DFT results

In the lab, B6C (Cmcm) shows a volume of 8.21 Å³/atom (diffraction).
Task: estimate the vdW-DF-C09 result for B₆C (R3̄m, no. 166).
Answer: average volume per atom 7.8 Å3/atom

Q: What does PBEsol give for HfCaNa₂Te₄ (P2/m, no. 10) (-1% isotropic strain within the (010) plane)?
A: The average volume per atom is 29.2 Å3/atom.

Task: estimate the r2SCAN result for Cu₄Ag₁₂SbBr₁₅ (Fmm2, no. 42).
Answer: average volume per atom 28.4 Å3/atom

Task: estimate the r2SCAN result for V₂Rh₃O₁₀ (P2₁/c, no. 14).
Answer: average volume per atom 10.3 Å3/atom